First-principles data

Co2MnSe4 (space group Fd-3m), at 300 K by DFT (r2SCAN) -> median mean free path (MFP) of heat-conducting phonons 100 nm, median vg (heat carriers) 2.4 km/s, median phonon lifetime (heat-carrying modes) 42 ps
litharge (lead(II) oxide), +3% [001] uniaxial strain, lateral dimensions fixed by hybrid DFT (HSE06) -> computed minimum direct energy gap 3.136 eV [measured: unstrained PbO (P4/nmm): smallest direct gap = 2.84 eV (300 K, optical absorption)]
Ag2Cu3F8 (space group C2/m) by DFT-PBEsol -> enthalpy of formation -1.24 eV/atom
cinnabar-type HgSe (space group P3221) by r2SCAN+rVV10 -> average linear thermal expansion coefficient at room temperature 18.7 ppm/K, Grüneisen parameter γ at room temperature 0.90, thermal pressure slope αV·KT at room temperature 1.4 MPa/K, relative volume increase due to zero-point motion 0.17 % of volume, average atomic volume at room temperature 26.56 Å^3/atom, density ρ at room temperature 8.74 g/cm3 [measured: HgSe (F-43m): Grüneisen parameter = 0.17 (high-temperature value, thermal expansion), volume = 27.98 Å³/atom (diffraction); HgSe (sphalerite, F-43m): linear thermal expansion coefficient = 5.46 10⁻⁶/K (300 K); HgSe (zincblende, F-43m): density = 8.27 g/cm³]
Cs2Pd3Se4 (space group Fmmm), (001) surface by r2SCAN+rVV10 -> surface energy 0.17 J/m2
SnGaYLa (space group No. 38) by DFT (r2SCAN) -> avg. Bader charge (La) 1.29 e, avg. Bader charge (Y) 1.52 e, avg. Bader charge (Ga) -1.24 e, avg. Bader charge (Sn) -1.57 e
Rh3MoTi4 (space group No. 139) by DFT (r2SCAN) -> 3d-projected electron count per Ti site in the occupied bands 2.8, occupied Ti 3d band center relative to the Fermi level -2.61 eV, 4d-projected electron count per Mo site in the occupied bands 5.6, occupied Mo 4d band center relative to the Fermi level -2.15 eV, 4d-projected electron count per Rh site in the occupied bands 8.3, occupied Rh 4d band center relative to the Fermi level -3.64 eV
K4Br3Cl (space group Cmmm) by r2SCAN+rVV10 -> hole eff. mass (c direction) 2.5 m0, b-axis hole effective mass 5.7 m0, hole effective mass along the a axis 6.7 m0
Ni4WP16 (space group No. 15) by DFT (r2SCAN) -> elastic stiffness constant C46 -3.1 GPa
ZnLi2Si (space group No. 194) by DFT (r2SCAN) -> CIE L* 70, CIELAB a* -3, b* (CIELAB color) -8, C*ab 9
MgAgGa4 (space group P2/m) by DFT (r2SCAN) -> hyperbolic window width 0.00 eV, mean imaginary part of the interband dielectric function from 800 to 2500 nm 64
WGeSi (space group No. 107) by DFT-PBEsol -> lowest zone-center optical phonon frequency (negative if imaginary) 186.0 cm-1, ρab (phonon-limited, 300 K) 19.92 μΩ cm, phonon-limited resistivity along the c axis at room temperature 11.47 μΩ cm, electron-phonon coupling constant λ 0.116, electronic MFP λe (T = 300 K) 27.38 nm